First-principles data

Compound & Space group & Case & Functional & Result & experiment \\
\hline
TlMnScS3 & Cmcm & - & DFT (r2SCAN) & formation energy -1.39 eV per atom & - \\
Ba$_{4}$Ga$_{4}$Se$_{12}$Sn & P$\bar{4}$2$_{1}$c, no. 114 & calculated at 600 K & r²SCAN+rVV10 & cubic forces at classical thermal displacements percent of harmonic 27; four phonon percent of heat carrying phonons scattering 17; tunnelling percent of conductivity 40 & - \\
Al$_{2}$Hf$_{6}$Rh & P$\bar{6}$2m, no. 189 & - & DFT (r2SCAN) & theoretical band gap with spin-orbit coupling 0.00 eV & - \\
β-Ga2Se3 & Cc & holes & r²SCAN + SOC & Seebeck coefficient at 900 K (doping 1e+18 per cm³) 696 μV/K; Seebeck coefficient at 900 K (doping 1e+19 per cm³) 498 μV/K; Seebeck coefficient at 900 K (doping 1e+20 per cm³) 304 μV/K; Seebeck coefficient at 900 K (doping 1e+21 per cm³) 130 μV/K & - \\
orthorhombic copper(II) telluride & - & - & r²SCAN+rVV10 & volume 22.7 Å³ per atom & volume = 21.37 Å³/atom (diffraction) \\
BiGa$_{3}$O$_{6}$ & Pbcm, no. 57 & treated as non-magnetic & r²SCAN+U+rVV10 & volume 10.8 Å³ per atom & - \\
IrF$_{3}$(01$\bar{1}$2)/TaON(100) stack & - & - & r²SCAN+rVV10 & work of separation 1.96 J/m²; shortest distance across 2.02 Å; interface dipole 1.39 eV & - \\
F$_{5}$KRe & C2/c, no. 15 & - & DFT (r2SCAN) & sizes of spin moments (with spin-orbit coupling, Re) 1.38 μB & - \\